## MgBr2 (P-3m1)
r2SCAN+rVV10 results
density: 3.85 g/cm^3
ΔE vs. competing phases: -929 meV/atom
E_coh: 3.30 eV atom⁻¹
experiment: density 3720 kg/m³, or 3.72 g/cm³ (298 K), cohesive energy 222.9 kcal/mol

## Cu5Pt3 (P4mm)
SevenNet-l3i5 (machine-learned potential) results
bulk modulus: 190 GPa

## ULi6O6 (R-3m)
r2SCAN shifted to the HSE06 gap results
long-wavelength refractive index: 1.77
high-frequency relative permittivity: 3.12
index of refraction n for 589 nm light: 1.80
Δn(λ → ∞): 0.071
refractive-index anisotropy at 589 nm: 0.076
Abbe number: 32

## Ag5Mg4Sr (P4/mmm)
DFT (r2SCAN) results
shear modulus G: 17.1 GPa
Young modulus: 46.8 GPa
transverse contraction ratio: 0.36
density: 6.00 g/cm^3
K: 57.2 GPa
elastic anisotropy index Aᵁ: 9.7

## SnY2CaO6 (R3)
MACE-MPA-0 (machine-learned potential) results
lowest q = 0 optical phonon frequency ν_opt (minus sign if imaginary): 139.6 cm-1

## minrecordite (CaZnC2O6), Li-on-Zn substitution (Li_Zn)
r2SCAN with HSE06 band edges results
remark: further charges may be stable
no-phonon line energy for electron trapping by the defect in charge state 0: 4.73 eV
reorganization energy for electron capture by the q = 0 defect: 1.28 eV
⟨ħω⟩ (e⁻ capture, initial q = 0): 85 meV
lower bound on the HR factor for electron capture at charge 0: 15.0
classical barrier for nonradiative electron capture in the 0 charge state: 2.33 eV
emission peak energy for radiative electron capture in charge state 0: 3.45 eV

## ordered SiS1.5Se0.5 (P-1), P-1 ordering, 0% unlike pairs
r2SCAN+D3(BJ) results
energy per atom referenced to the Cm atomic arrangement: -1.797 meV/atom

## rhombohedral Bi(01-12)/hexagonal MgTe(10-10)
r2SCAN+rVV10 results
shortest interatomic distance across the interface: 3.22 Å
interfacial dipole energy: -0.709 eV

## Au2SbTe2 (P-3m1)
r2SCAN+rVV10 results
bulk modulus: 37 GPa

## HgAg2Br2I2 (P1), under biaxial strain of +0.75% in the (010) plane
GFN1-xTB (tight binding) results
V/N: 35.6 Å3/atom

## CaBi2B4O10 (P-1)
DFT (r2SCAN) results
effective mass m_n* for electrons 26° away from [11−1]: 2.4 mₑ
effective mass m_n* for electrons 10° away from [111]: 4.4 mₑ
effective mass m_n* for electrons 26° away from [1−10]: 7.1 mₑ

## Al2NP (Pmc21), at 8 GPa
DFT (r2SCAN) results
remark: without LO-TO splitting
highest phonon wavenumber at q = 0 (without LO–TO splitting): 727 cm-1

## Al2MgCa4 (R-3m)
DFT (r2SCAN) results
wavelength at the reflectance minimum: 630 nm
dip reflectance: 42 %

## GaCu2TbSr2O7 (Ima2)
DFT (r2SCAN) results
maximum phonon wavenumber: 706 cm-1
frequency of the uppermost LO branch as q → 0: 702 cm-1
average phonon frequency: 294 cm-1
Debye temperature from the mean lattice vibrational frequency: 565 K
largest gap in the vibrational density of states (VDOS): 0 cm-1
zero-point energy (ZPE): 54.8 meV/atom

## V2O3F (Cmcm)
r2SCAN+U results
log-log slope of magnetic moment versus volume: 0.20
K: 115 GPa

## PbHgNaSb (F-43m)
DFT-PBEsol results
lowest q = 0 optical phonon frequency ν_opt (minus sign if imaginary): 54.93 cm-1

## cubic Ge(100)/half-Heusler HoNiSb(100) junction
r2SCAN+rVV10 with HSE06 band edges results
remark: 4f levels left out
hole barrier from Ge into HoNiSb: 0.17 eV
electron barrier from HoNiSb into Ge: 0.43 eV

## VMg3O4 (P2/c)
r2SCAN + spin-orbit coupling results
orbital moment μ_L of V for b-axis magnetisation: -0.022 μB

## LuFe0.5V0.5O3 (Pnma), random mixed crystal
hybrid DFT (HSE06) results
theoretical band gap E_g: 2.17 eV

## AuNiZr4 (P4/mcc)
DFT (r2SCAN) results
ε_2 at 3 eV excluding the intraband (Drude) term: 13
ε_2 at 5 eV excluding the intraband (Drude) term: 7.3

## In4N3As (P3m1)
PET-OMat-S (machine-learned potential) results
V/N: 18.9 Å3/atom

## Sn2Se3 (Cc), 300 K
r2SCAN+rVV10 results
phonon thermal conductivity along the a axis: 0.65 W/(m·K)
κ_lat (b axis): 0.38 W/(m·K)
κ_L along c: 0.83 W/(m·K)

## rutile-type IrO2(100)/cubic CaO(100)
r2SCAN+rVV10 results
shortest interatomic distance across the interface: 2.39 Å
interfacial dipole energy: 1.73 eV

## PbCsF5 (Imma)
r2SCAN shifted to the HSE06 gap results
energy at which direct absorption first reaches 1 per micrometre: 5.39 eV
theoretical absorption edge offset above E_g: 0.48 eV
energy at which direct absorption first reaches 10 per micrometre: 5.70 eV
α_direct at λ = 589 nm: 0.00 per μm
ideal solar cell efficiency for a 0.5 μm thick absorber with direct absorption only: 0.0 %

## Zr5N6 (C2/m)
DFT (r2SCAN) results
remark: metallic, and in good metals electrons carry most of the heat
electronic thermal conductivity at room temperature from the Wiedemann–Franz law (PBEsol): 22 W/(m·K)
K/μ: 1.50
longitudinal sound velocity: 8.10 km s⁻¹
v_t: 4.81 km s⁻¹
Debye velocity: 5.33 km s⁻¹
characteristic Debye temperature Θ: 677 K
minimum lattice thermal conductivity: 1.8 W/(m·K)

## UMgBa2O6 (Fm-3m)
DFT (r2SCAN) results
remark: has imaginary modes; without LO-TO splitting
highest phonon wavenumber at q = 0 (without LO–TO splitting): 751 cm-1
experiment: highest zone-centre phonon 753 cm⁻¹ (powder, Raman)

## Lu4S4TeSe (C2/m)
DFT (r2SCAN) results
theoretical direct gap E_g,dir: 2.368 eV

## monoclinic NbLaO4, +2% (010) biaxial strain, out-of-plane dimension fixed
DFT-PBEsol results
theoretical direct gap E_g,dir: 3.762 eV
experiment: unstrained NbLaO4 (monoclinic fergusonite, C2/c): band gap 4.35 eV (powder, UV-vis diffuse reflectance)

## Rh3Sr2O8 (C2/m)
r2SCAN shifted to the HSE06 gap results
long-wavelength refractive index: 2.84
high-frequency relative permittivity: 8.05
index of refraction n for 589 nm light: 2.37
Δn(λ → ∞): 1.032
refractive-index anisotropy at 589 nm: 1.445
energy at which direct absorption first reaches 1 per micrometre: 1.66 eV

## Sn2CoY6 (Imm2)
DFT (r2SCAN) results
total DOS at the Fermi energy calculated with SOC: 0.39 per eV per atom

## RhF4 (P21/c)
r2SCAN+rVV10 results
shear modulus G: 21.8 GPa
Young modulus: 55.1 GPa
transverse contraction ratio: 0.26
density: 4.95 g/cm^3
K: 31.6 GPa
elastic anisotropy index Aᵁ: 5.2

## GaCr2C MAX phase (P63/mmc), under biaxial strain of -1% in the (0001) plane
AM05 results
theoretical band gap E_g: 0.00 eV
experiment: unstrained GaCr2C (Cr2AlC type, P63/mmc): band gap 0 eV (a metal, no gap)